- rhombohedral Zr2Se3 (space group R-3m, #166): r²SCAN+D4 ΔHf -1.47 eV atom⁻¹
- monoclinic MgBeSi2N4 (space group P21, #4): r2SCAN ΔHf -1.33 eV atom⁻¹
- monoclinic Pb2YSbO6 (space group C2/c, #15): HSE06 ΔHf -1.87 eV atom⁻¹
- RbAu4Al6 (space group P-6m2): PBEsol ΔHf -0.38 eV atom⁻¹
- rhombohedral Be11C4N2 (space group R-3m, #166): r2SCAN ΔHf -0.51 eV atom⁻¹
- tetragonal Cs2ZrWN4 (space group I-4, #82): r2SCAN ΔHf -1.00 eV atom⁻¹
- monoclinic ordered Na0.5Li0.5AgI2 (space group P2/m, #10): r2SCAN ΔHf -0.84 eV atom⁻¹
- tetragonal iron trigallide (FeGa3) (space group P42/mnm, #136): r2SCAN ΔHf -0.10 eV atom⁻¹ [measured: formation enthalpy -99.2 kJ/mol, or -0.257 eV/atom (powder, 298 K, direct synthesis calorimetry)]
- orthorhombic WRu3B8 (space group Pmm2, #25): r2SCAN ΔHf -0.33 eV atom⁻¹
- tetragonal RbInTe2 (space group I-4m2, #119): r²SCAN+rVV10 ΔHf -0.84 eV atom⁻¹
- hexagonal lithium borohydride (LiBH4) (space group P63mc, #186): r2SCAN ΔHf -0.33 eV atom⁻¹ [measured: LiBH4 (Pnma): formation enthalpy -190.8 kJ/mol (298 K)]
- orthorhombic KNa2 (space group Imma, #74): r2SCAN ΔHf 0.04 eV atom⁻¹ [measured: KNa2 (C14 (MgZn2 type), P63/mmc): formation enthalpy -1.82 kJ/mol]